When the Si_Al–V_As center in AlAs is calculated with DFT-HSE06 (remark: Si_Al–v_As can rearrange into a lower defect), the binding energy Eb ((Si_Al–V_As)^•• formed from Si_Al^• + V_As^•, positive if bound) is -0.09 eV, the binding energy Eb ((Si_Al–V_As)^× formed from Si_Al^• + V_As′, positive if bound) is 0.68 eV and the binding energy Eb ((Si_Al–V_As)′ formed from Si_Al^• + V_As′ + e⁻, positive if bound) is 1.19 eV. When Ag2GaBO4 (space group I-4, no. 82) (+1.5% equibiaxial strain in (001)) is calculated with PBEsol+D3, the lowest q = 0 optical phonon frequency ν_opt (minus sign if imaginary) is 49.40 1/cm. When LaGaOS2 (space group Pbcm, no. 57) (T = 600 K) is calculated with DFT-r2SCAN, the phonon frequency at which cumulative κ_lat reaches 50% of the total is 56 1/cm and the phonon frequency at which cumulative κ_lat reaches 90% of the total is 379 1/cm. We ran r2SCAN+rVV10 with HSE06 band edges on the point defect V_Se in HgGa4As4Se (space group R3m, no. 160) and found that its FWHM at room temperature of the luminescence from hole capture by a centre of charge -1 is 0.22 eV. When cubic LaPt2(100) on chalcopyrite CuAlTe2(001) is calculated with r2SCAN+rVV10, the minimum interfacial distance is 2.45 Å. When Cu2Ga2Se7Cl8 (space group C2/c, no. 15) is calculated with r2SCAN+rVV10, the electron effective mass along a direction 2° from [100] is 1.5 m0, the me* (2° from c*) is 9.8 m0 and the electron effective mass me* along the b direction is 12 m0. When Pb3HgS4 (space group P4/mmm, no. 123) is calculated with DFT-r2SCAN, the electronic DOS in a window of about ±0.2 eV centered on the Fermi energy is 0.056 states/eV per atom. When La3Ga5SnO14 (space group P321, no. 150) is calculated with DFT-PBEsol, the atomic volume is 13.2 Å³ per atom. In experiments on it, the volume is 13.19 Å³/atom (diffraction). When Hf2GeC (space group P63/mmc) is calculated with DFT-r2SCAN, the shear modulus μ is 103 GPa, the Young's modulus is 257 GPa, the Poisson's ratio σ is 0.24, the ρ_calc is 11.6 g/cm³, the incompressibility K is 165 GPa and the elastic anisotropy index Aᵁ is 0.09. When C11H16ClNO2 (space group P-1, no. 2) is calculated with r2SCAN+rVV10, the stiffness matrix element C44 is 5.7 GPa, the stiffness matrix element C55 is 5.7 GPa, the stiffness matrix element C66 is 4.2 GPa, the stiffness matrix element C14 is -1.2 GPa, the stiffness matrix element C15 is -2.1 GPa and the stiffness matrix element C16 is 1.9 GPa. When KTl2InBr6 (space group R-3, no. 148) is calculated with r2SCAN+rVV10, the mean Bader charge on potassium atoms is 0.84 e, the mean Bader charge on thallium atoms is 0.72 e, the mean Bader charge on indium atoms is 1.55 e and the mean Bader charge on bromine atoms is -0.64 e. We ran r2SCAN with HSE06 band edges on Mn on Mg's site in Mg3Al2Si3O12 (space group Ia-3d) (remark: Its formation energy is below zero at every Fermi level, so either the crystal takes up this defect in bulk, or a competing phase that would limit it isn't listed) and found that its double donor level (1+/2+) above Ev is 0.81 eV, its double donor level (1+/2+) below Ec is 6.25 eV, its donor level (0/1+) above Ev is 2.13 eV and its donor level (0/1+) below Ec is 4.92 eV. When PbSc2O4 (space group Pnma, no. 62) is calculated with r2SCANh, of the electrons alone, at long wavelengths, the optical birefringence is 0.112 and the refractive index n is 2.301. We ran PET-MAD-S 1.6 (machine-learned potential) on Rb2AsSiH (space group P21/m, no. 11) and found that its compression modulus is 23 GPa. When Fe4O(PO4)2 (space group P21/c, no. 14) is calculated with r2SCAN+U and HSE06, the ε∞ is 3.28, the ε_ion is 5.90, the refractive index n is 1.81, the optical birefringence is 0.009, the sub-bandgap reflectance is 0.083 and the electronic contribution to the polarizability is 17.4 Å³ per formula unit. We ran DFT-r2SCAN on Mg3CuGa12 (space group P4/mmm) and found that its stiffness matrix element C11 is 85.1 GPa, its stiffness matrix element C12 is 50.5 GPa, its stiffness matrix element C13 is 49.1 GPa, its stiffness matrix element C33 is 86.5 GPa, its stiffness matrix element C44 is 1.6 GPa and its stiffness matrix element C66 is 7.5 GPa. We ran DFT-r2SCAN on melt-quenched amorphous Ca0.6Al0.4 (remark: a learned potential made the glass) and found that its harmonic vibrational heat capacity per unit mass at 100 K is 0.479 J/g·K, its harmonic vibrational heat capacity per unit mass at 150 K is 0.587 J/g·K, its harmonic vibrational heat capacity per unit mass at 200 K is 0.637 J/g·K, its harmonic vibrational heat capacity per unit mass at 250 K is 0.663 J/g·K, its harmonic vibrational heat capacity per unit mass at room temperature is 0.678 J/g·K and its harmonic vibrational heat capacity per unit mass at 400 K is 0.694 J/g·K. We ran PET-OMAD-S (machine-learned potential) on W5TiAl2 (space group P-4m2, no. 115) and found that its compression modulus is 221 GPa. When Y12Co6Pd (space group Im-3, no. 204) is calculated with DFT-r2SCAN, the electric field gradient (EFG) Vzz at palladium nuclei is 0.00 ×10²¹ V/m². We ran DFT-r2SCAN on Y2NiRhB2N2 (space group P-4m2) and found that its Re εr at 633 nm wavelength is 0.25 and its dielectric loss factor ε″ at 633 nm wavelength is 7.5. We ran DFT-HSE06 on Sn2Se3 (space group Cc, no. 9) and found that its computed min. direct gap is 1.55 eV, its computed energy gap including spin-orbit interaction is 1.23 eV and its computed spin-orbit-corrected direct band-gap energy is 1.53 eV. When AcSI (space group R-3m, no. 166) (T = 300 K) is calculated with r2SCAN+rVV10, the cubic force at classical thermal amplitudes (% of harmonic) is 19, the Γ_4ph as a percentage of Γ_total for heat-carrying phonons is 10 and the percentage of lattice thermal conductivity from wave-like tunnelling is 1. We ran r2SCAN+rVV10 on cubic Ni3Ge(100) on tetragonal Mo2B(001) and found that its work of separation (WoS) is 6.66 J/m², its minimum interfacial distance is 2.08 Å and its ΔΦ (Ni3Ge relative to Mo2B) is 0.06 eV. We ran DFT-r2SCAN on Nd3TaO7 (space group C2221, no. 20) (remark: signs depend on the cell's orientation) and found that its Pockels tensor component r41 (electronic part) is 0.04 pm/V, its Pockels tensor component r63 (electronic part) is 0.03 pm/V and its Pockels tensor component r52 (electronic part) is 0.04 pm/V.